First-principles data

2H-GeC by PET-OMAD-S (machine-learned potential) → average linear thermal expansion coefficient at room temperature 3.429 ×10⁻⁶ K⁻¹, overall Grueneisen parameter (T = 300 K) 0.790, isobaric heat capacity at room temperature 33.14 J/(mol K), S(298.15 K) 29.16 J/(mol K)
CuGaO2 [C2/m] by PET-OMAD-S (machine-learned potential) → average linear thermal expansion coefficient at room temperature 7.215 ×10⁻⁶ K⁻¹, overall Grueneisen parameter (T = 300 K) 1.117, isobaric heat capacity at room temperature 78.68 J/(mol K), S(298.15 K) 88.04 J/(mol K); vs measured: CuGaO2 (R-3m): standard entropy = 83.3 J/(mol K) (298 K)
In3HfN4 [Pm-3m] by PBEsol → average linear thermal expansion coefficient at room temperature 13.20 ×10⁻⁶ K⁻¹, overall Grueneisen parameter (T = 300 K) 2.545, isobaric heat capacity at room temperature 179.60 J/(mol K), S(298.15 K) 211.12 J/(mol K)
tetragonal SiS2 [I-42d] by PBEsol → average linear thermal expansion coefficient at room temperature 10.04 ×10⁻⁶ K⁻¹, overall Grueneisen parameter (T = 300 K) 0.492, isobaric heat capacity at room temperature 61.65 J/(mol K), S(298.15 K) 71.52 J/(mol K); vs measured: SiS2 (Ibam): heat capacity = 77 J/(mol K), standard entropy = 80.3 J/(mol K) (298 K)
half-Heusler PtTiGe [F-43m] by PET-OMAD-S (machine-learned potential) → average linear thermal expansion coefficient at room temperature 7.385 ×10⁻⁶ K⁻¹, overall Grueneisen parameter (T = 300 K) 1.563, isobaric heat capacity at room temperature 70.14 J/(mol K), S(298.15 K) 92.97 J/(mol K)
zinc-blende GaSb [F-43m] by PET-OMAD-S (machine-learned potential) → average linear thermal expansion coefficient at room temperature 6.822 ×10⁻⁶ K⁻¹, overall Grueneisen parameter (T = 300 K) 0.707, isobaric heat capacity at room temperature 47.88 J/(mol K), S(298.15 K) 78.46 J/(mol K); vs measured: linear thermal expansion coefficient = 6.7 10⁻⁶/K (300 K), Grüneisen parameter = 0.75 (high-temperature value, thermal expansion), heat capacity = 11.6 cal/(mol K) (298 K, calorimetry), standard entropy = 76.1 J/(mol K) (298 K)
AgAu3In8 [Pm-3m] by PET-OMAD-S (machine-learned potential) → average linear thermal expansion coefficient at room temperature 22.48 ×10⁻⁶ K⁻¹, overall Grueneisen parameter (T = 300 K) 2.486, isobaric heat capacity at room temperature 308.4 J/(mol K), S(298.15 K) 574.6 J/(mol K)
Fe3Mn [Pm-3m] by PET-OMAD-S (machine-learned potential) → average linear thermal expansion coefficient at room temperature 10.56 ×10⁻⁶ K⁻¹, overall Grueneisen parameter (T = 300 K) 2.413, isobaric heat capacity at room temperature 93.12 J/(mol K), S(298.15 K) 102.08 J/(mol K)
Ca2NBr [R-3m] by PET-OMAD-S (machine-learned potential) → average linear thermal expansion coefficient at room temperature 16.75 ×10⁻⁶ K⁻¹, overall Grueneisen parameter (T = 300 K) 1.527, isobaric heat capacity at room temperature 92.16 J/(mol K), S(298.15 K) 115.68 J/(mol K)
Ni3PtSi8 [Pm-3m] by PBEsol → average linear thermal expansion coefficient at room temperature 9.861 ×10⁻⁶ K⁻¹, overall Grueneisen parameter (T = 300 K) 1.751, isobaric heat capacity at room temperature 266.8 J/(mol K), S(298.15 K) 280.7 J/(mol K)
NiPt3Si8 [Pm-3m] by PET-OMAD-S (machine-learned potential) → average linear thermal expansion coefficient at room temperature 10.17 ×10⁻⁶ K⁻¹, overall Grueneisen parameter (T = 300 K) 1.914, isobaric heat capacity at room temperature 269.2 J/(mol K), S(298.15 K) 312.6 J/(mol K)
L12 Ir3V by r2SCAN → average linear thermal expansion coefficient at room temperature 6.832 ×10⁻⁶ K⁻¹, overall Grueneisen parameter (T = 300 K) 2.503, isobaric heat capacity at room temperature 97.44 J/(mol K), S(298.15 K) 131.88 J/(mol K)
SnO2 [Fddd] by PET-OMAD-S (machine-learned potential) → average linear thermal expansion coefficient at room temperature 3.622 ×10⁻⁶ K⁻¹, overall Grueneisen parameter (T = 300 K) 0.706, isobaric heat capacity at room temperature 57.15 J/(mol K), S(298.15 K) 59.13 J/(mol K); vs measured: SnO2 (P42/mnm): Grüneisen parameter = 0.88; SnO2 (rutile, P42/mnm): linear thermal expansion coefficient = 3.4 10⁻⁶/K; SnO2 (tetragonal, P42/mnm): heat capacity = 52.6 J/(mol K) (298 K), standard entropy = 49 J/(mol K) (298.15 K)
PtRhNb6 [Pm-3] by r2SCAN → average linear thermal expansion coefficient at room temperature 6.029 ×10⁻⁶ K⁻¹, overall Grueneisen parameter (T = 300 K) 1.655, isobaric heat capacity at room temperature 196.56 J/(mol K), S(298.15 K) 276.56 J/(mol K)
thortveitite-type Lu2Si2O7 by PBEsol → average linear thermal expansion coefficient at room temperature 1.331 ×10⁻⁶ K⁻¹, overall Grueneisen parameter (T = 300 K) 0.263, isobaric heat capacity at room temperature 190.6 J/(mol K), S(298.15 K) 197.9 J/(mol K); vs measured: linear thermal expansion coefficient = 5.4 10⁻⁶/K (polycrystal, 295 to 1523 K, dilatometry up to 1250 °C)
antiperovskite AlSc3C [Pm-3m] by r2SCAN → average linear thermal expansion coefficient at room temperature 7.252 ×10⁻⁶ K⁻¹, overall Grueneisen parameter (T = 300 K) 1.186, isobaric heat capacity at room temperature 107.70 J/(mol K), S(298.15 K) 114.45 J/(mol K)